{"compound": "Bi1 Ca2 Pd3", "space_group": "R-3m, #166", "method": "r2SCAN", "product of resistivity and electron mean free path along the least favourable axis [×10⁻¹⁶ Ω m²]": 22.4}
{"compound": "chalcopyrite cadmium tin diarsenide", "method": "PBEsol", "K0 [GPa]": 55}
{"compound": "As1 Nd1 Pd1", "space_group": "P63/mmc, #194", "system": "free carriers (electrons)", "method": "r2SCAN+SOC", "remark": "The undoped crystal's own electrons and holes change the coefficient by 10 μV/K or more up to 10²¹ per cm³ at 300 K, up to 10²¹ at 600 K and up to 10²¹ at 900 K, and the second set's often at heavier doping and lower temperature too. Those values hang on the overlap, and on giving electrons and holes the same relaxation time. r2SCAN can close a real gap. In the DFT code and without spin-orbit coupling, HSE06 gives these bands no gap", "thermoelectric power (TEP) at 900 K with doping of 1e+18 per cubic centimetre [uV/K]": -15, "thermoelectric power (TEP) at 900 K with doping of 1e+19 per cubic centimetre [uV/K]": -15, "thermoelectric power (TEP) at 900 K with doping of 1e+20 per cubic centimetre [uV/K]": -17, "thermoelectric power (TEP) at 900 K with doping of 1e+21 per cubic centimetre [uV/K]": -39}
{"compound": "Y2S3", "space_group": "Ia-3", "method": "r2SCAN+rVV10", "heat of formation [eV/atom]": -2.4, "experiment": "Y2S3 (P21/m): formation enthalpy = -1180 kJ/mol (298 K)"}
{"compound": "Mo1 Nb3 W4", "space_group": "P4mm, #99", "system": "(110) facet, 9.0 Å film", "method": "HSEsol", "remark": "doubtful: it includes the strain energy of another functional's geometry", "surface energy per unit area [J/m^2]": 3.3}
{"compound": "ZnFeSi2O6", "space_group": "C2/c", "system": "at 300 K", "method": "r2SCAN+U", "a-axis phonon thermal conductivity κph [W/mK]": 4.1, "lattice thermal conductivity along [010] [W/mK]": 3.9, "c-axis lattice thermal conductivity [W/mK]": 7.0}
{"compound": "K2Se2", "space_group": "P-62m", "method": "r2SCAN+rVV10", "square root of the per-axis mean-square displacement (MSD) of K at 298 K [angstrom]": 0.155, "square root of the per-axis mean-square displacement (MSD) of Se at 298 K [angstrom]": 0.150}
{"compound": "indium–aluminum nitride (0001) interface", "method": "r2SCAN", "interface energy per unit area [J/m^2]": 1.65}
{"compound": "V2CoNi", "space_group": "P4/mmm", "method": "r2SCAN", "magnetic moment per atom [μB/atom]": 0.0}
{"compound": "Sc2NbCu", "space_group": "P4/mmm", "method": "r2SCAN", "nearest-neighbour bond length d(Sc–Cu) [angstrom]": 2.79, "nearest-neighbour bond length d(Sc–Nb) [angstrom]": 3.08}
{"compound": "Cu1 La1 O3", "space_group": "Pbcm, #57", "method": "r2SCAN", "electron effective mass m* [mₑ]": 2.80}
{"compound": "Ca4 Ge1 S5", "space_group": "I4, #79", "system": "valence-band holes", "method": "HSE06+SOC", "thermoelectric power (TEP) at 600 K with doping of 1e+18 per cubic centimetre [uV/K]": 680, "thermoelectric power (TEP) at 600 K with doping of 1e+19 per cubic centimetre [uV/K]": 482, "thermoelectric power (TEP) at 600 K with doping of 1e+20 per cubic centimetre [uV/K]": 283, "thermoelectric power (TEP) at 600 K with doping of 1e+21 per cubic centimetre [uV/K]": 79}
{"compound": "H1 O6 Sr1 Te1 V1", "space_group": "P21/c, #14", "system": "(100) facet, O-terminated, with VO beneath, from the bulk band edges", "method": "r2SCAN", "surface ionization energy [eV]": 8.2}
{"compound": "amorphous Ta2O5", "system": "interstitial C, mean over sites", "method": "r2SCAN", "remark": "the same calculation in HSE06 failed its lab check; a learned potential made the glass", "(3-/-) defect level above the top of the valence band [eV]": 3.20, "(4-/2-) defect level above the top of the valence band [eV]": 3.07, "(-/2+) defect level above the top of the valence band [eV]": 3.02, "(2-/+) defect level above the top of the valence band [eV]": 2.97, "(4-/-) defect level above the top of the valence band [eV]": 3.05, "(2-/2+) defect level above the top of the valence band [eV]": 3.01}
{"compound": "In6 Zr1", "space_group": "Fm-3m, #225", "method": "r2SCAN", "remark": "doubtful: two programs disagree under PBEsol", "electron-phonon coupling strength λ": 1.079}
{"compound": "As1 Ba1 Ca2 Sb1", "space_group": "P4mm, #99", "method": "r2SCAN and r2SCAN+rVV10", "remark": "signs depend on the cell's orientation", "51 component of the linear electro-optic tensor r [pm/V]": -6.18, "13 component of the linear electro-optic tensor r [pm/V]": -4.95, "33 component of the linear electro-optic tensor r [pm/V]": 3.11}
{"compound": "In2 Ir2 Pt1 Sn1 Y3", "space_group": "Amm2, #38", "method": "r2SCAN", "nearest-neighbour bond length d(Pt–Sn) [angstrom]": 2.75, "nearest-neighbour bond length d(Pt–In) [angstrom]": 2.78, "nearest-neighbour bond length d(Ir–Sn) [angstrom]": 2.79, "nearest-neighbour bond length d(Y–Ir) [angstrom]": 2.98}
{"compound": "As1 Rb2 Sb1 Sr2", "space_group": "P4mm, #99", "system": "on the lattice of Rb2Ca2AsSb", "method": "TASK", "calculated band gap [eV]": 2.9}
{"compound": "SrMgC4", "space_group": "Cmmm", "method": "SCAN", "calculated Eg (direct) [eV]": 3.017}
{"compound": "monoclinic hafnium(IV) oxide", "system": "La_{Hf}-F_{O} complex", "method": "HSE06", "remark": "the host may rearrange around F_O–La_Hf(+2)", "spin magnetic moment in the +2 charge state [μB]": 2}
{"compound": "zircon-type terbium arsenate (100)/rhombohedral antimony telluride (0001) interface", "method": "r2SCAN+rVV10 with HSE06 band edges", "remark": "4f levels left out", "barrier height for holes going from TbAsO4 to Sb2Te3 [eV]": -3.95, "barrier height for electrons going from Sb2Te3 to TbAsO4 [eV]": 1.84}
{"compound": "Bi2(SO4)3", "space_group": "R-3", "system": "(01-12) surface, ending in O over O, O, O and 2 S", "method": "r2SCAN", "energy of the lowest unoccupied surface state below the CBM [eV]": 0.68, "average surface stress (fxx + fyy)/2 (positive in tension) [N/m]": 0.3}
{"compound": "Mn3Cr4CmO12", "space_group": "Im-3, #204", "method": "r2SCAN+U", "density-of-states mass of conduction electrons [mₑ]": 8.8, "electron effective density of states (Nc) at 300 K [per cm³]": 6.6e+20, "spacing of the two lowest conduction bands in the spin channel of the CBM [eV]": 0.00, "spin splitting between the conduction band edges [eV]": 0.91, "effective mass of holes [mₑ]": 5.5, "valence band DOS mass [mₑ]": 3.1}
{"compound": "CH3O7PrS", "space_group": "P43, #78", "method": "r2SCAN+rVV10", "heat of formation [eV/atom]": -1.8}
{"compound": "F6 Fe1 Sn1", "space_group": "C2/m, #12", "method": "r2SCAN+U", "density [g/cm3]": 3.82}
{"compound": "film of orthorhombic AlInN2(110) [wurtzite (10-10)] on tetragonal Ba2HfS4(110)", "method": "r2SCAN+rVV10", "W_sep [J/m^2]": 0.951, "shortest film–substrate distance [angstrom]": 1.76, "dipole potential step across the interface [eV]": -0.205}
{"compound": "Sb2SSeTe", "space_group": "P21/m", "method": "LDA", "average volume per atom [Å³ per atom]": 27}
{"compound": "tungstia", "space_group": "P21/c, #14", "system": "(001) facet, O-terminated, with WO2 beneath", "method": "r2SCAN", "surface energy per unit area [J/m^2]": 0.4}
{"compound": "Na3 O1 S3 V1", "space_group": "R3m, #160", "method": "r2SCAN+rVV10", "average volume per atom [Å³ per atom]": 20, "experiment": "Na3 O1 S3 V1 (Cmc21): volume = 21.35 Å³/atom (diffraction)"}
{"compound": "Mg3 O6 Rh1", "space_group": "R-3, #148", "method": "PET-OMat-S (machine-learned potential)", "K0 [GPa]": 127}
{"compound": "Br8 In2 Mn3", "space_group": "C2/m, #12", "method": "r2SCAN+U+rVV10", "E above hull [meV per atom]": 48, "density [g/cm3]": 4.21}
{"compound": "ZrxSi1−xO2 (x = 0.6)/gallium nitride gate stack", "method": "dielectric-dependent PBE0", "remark": "a learned potential made the glass", "calculated Eg of the dielectric [eV]": 6.727}